merwinite (Ca3MgSi2O8): calculated and measured properties

### Heat capacity at 300 K
| source | value | notes |
|---|---|---|
| r²SCAN, quasi-harmonic to first order, at constant pressure, with the electrons' part, if any | 254.8 J/(K mol Ca3MgSi2O8) | calculated |
| a learned potential, quasi-harmonic to first order, at constant pressure, on a structure that the potential relaxed and DFT didn't | 250.6 J/(K mol Ca3MgSi2O8) | calculated |
| expt. | 60.3 cal/(mol K) | heat capacity, 298 K |
| expt. | 252.3 J/(mol K) | heat capacity, merwinite, presumably 298 K |
| expt. | 60.291 cal/(mol K) | heat capacity, merwinite, 298 K |
| expt. | 252.36 J/(mol K) | heat capacity, merwinite, 298 K |

### Volume
| source | value | notes |
|---|---|---|
| r2SCAN meta-GGA | 11.7 Å³/atom | calculated |
| HSE06 hybrid DFT | 11.77 Å³/atom | calculated |
| expt. | 11.68 Å³/atom | diffraction |